Computed values

calcite CaCO3 (space group R-3c), at 300 K
functional: r2SCAN
median group speed of heat-conducting phonon modes: 3.3 km s⁻¹

Sr3AgGa2 (space group Cmmm)
functional: r2SCAN
N_4d(E<sub>F</sub>) of Sr in states/(eV·Sr atom): 0.49
N_4d(E<sub>F</sub>) of Ag in states/(eV·Ag atom): 0.023
N_4s(E<sub>F</sub>) of Ga in states/(eV·Ga atom): 0.041
N_4p(E<sub>F</sub>) of Ga in states/(eV·Ga atom): 0.68

O<sub>2</sub>Si (11-22) surface (space group P6<sub>2</sub>22), O-terminated, with Si beneath
functional: r2SCAN
position of filled surface states above the valence band edge: 2.79 eV
unoccupied surface-state position below the conduction band edge: 1.79 eV
tensile surface stress τ averaged over in-plane directions: 1.4 N/m

BaVO2(SeO3)F (space group Pbca), (100) surface, ending in O over V
functional: r2SCAN
surface energy per unit area: 0.38 J m⁻²

Co<sub>4</sub>MnScSn<sub>2</sub> (space group I4<sub>1</sub>/amd)
functional: PBEsol
maximum atomic magnetic moment μ<sub>max</sub>: 3.04 Bohr magnetons
μ_0M_s: 0.65 T
magnitude of the spin polarization at the Fermi level: 88 %
FM stabilisation energy against the most favourable competing order: 57 meV per magnetic atom

Cu<sub>2</sub>Ge<sub>2</sub>RhSi<sub>2</sub>Ti<sub>2</sub> (space group Pmmn)
functional: r2SCAN
net spin moment: 0.00 μB per atom

YbP (space group Fm-3m)
functional: r2SCAN
calculated band gap: 0.00 eV

HfS<sub>2</sub> (space group R-3m), at p = 1.5 GPa
functional: evGW0@PBEsol
calculated band gap: 1.75 eV
experiment: HfS2 (P-3m1) at ambient pressure: band gap = 1.9 eV

Au<sub>3</sub>Pd<sub>2</sub>Sc<sub>3</sub> (space group P-62m)
functional: r2SCAN
ħω_p: 3.45 eV
root mean square (RMS) electron velocity on the Fermi surface: 3.33 ×10⁵ m/s
ρ<sub>0</sub> × λ: 17.0 ×10⁻¹⁶ Ω m²
ω<sub>p</sub>,min: 3.01 eV
largest principal plasma frequency: 4.19 eV
electrical resistivity times electron mean free path (ρ·λ) for transport along the best axis: 13.9 ×10⁻¹⁶ Ω m²

F<sub>7</sub>K<sub>3</sub>Mg<sub>2</sub> (space group I4/mmm)
functional: r²SCAN shifted to the HSE06 gap
refractive index extrapolated to infinite wavelength: 1.40
electronic dielectric constant: 1.96
index of refraction n for 589 nm light: 1.41
Δn (long-wavelength limit): 0.000
refractive-index anisotropy at 589 nm: 0.000
Abbe number: 120

HfV3O8 (space group C2/m)
functional: PBEsol
atomic volume: 10.3 Å³ per atom

Ba<sub>2</sub>Br<sub>4</sub>CaO<sub>5</sub>Si<sub>2</sub> (space group P42<sub>1</sub>2)
functional: an estimate of Ce³⁺'s light (PBEsol ΔSCF and a learned potential's force constants)
remark: in a strongly distorted host
estimated Ce³⁺ Stokes shift: 0.44 eV
estimated bandwidth of each component of the Ce³⁺ emission doublet at 300 K: 252 meV

MnGa2SbO8 (space group Cmmm)
functional: r²SCAN+U
bulk elastic modulus: 209 GPa

triclinic P<sub>4</sub>Ru, C<sub>P</sub>, 2i site at (0.27, 0.43, 0.45)
functional: r²SCAN with HSE06 band edges
remark: further charges may be stable
PL FWHM (300 K, electron capture, initial charge 0): 0.33 eV

CaFeO<sub>6</sub>Te (space group P312)
functional: r²SCAN+U and PBEsol+U
electronic dielectric constant: 6.12
ε<sub>0</sub> − ε<sub>∞</sub>: 7.70
refractive index: 2.47
optical anisotropy Δn: 0.771
normal-incidence reflectivity from ε<sub>∞</sub>: 0.180
α<sub>e</sub>: 17.2 Å³ per formula unit

IrSc<sub>2</sub> (space group I4/mmm)
functional: r²SCAN+D3(BJ)+SOC
atomic volume: 19.7 Å³ per atom